Laboratory data

- K2PtCl4 (P4/mmm, 298.15 K): formation enthalpy (measured) -1050 kJ/mol
- NaSb (P21/c): formation enthalpy (measured) -66 kJ/mol
- VCl3 (R-3, 298 K): formation enthalpy (measured) -581 kJ/mol
- HoFeO3 (Pnma): formation enthalpy (measured) -1390 kJ/mol
- GdCoO2.968 (Pnma, 298 K): formation enthalpy (measured) -1240 kJ/mol
- LaNi4Al (P6/mmm, 298.15 K): formation enthalpy (measured) -283 kJ/mol
- Ni2TiGa (Fm-3m, by high-temperature direct reaction calorimetry): formation enthalpy (measured) -170 kJ/mol
- CaZrO3 (Pnma, powder, 298.15 K): formation enthalpy (measured) -1780 kJ/mol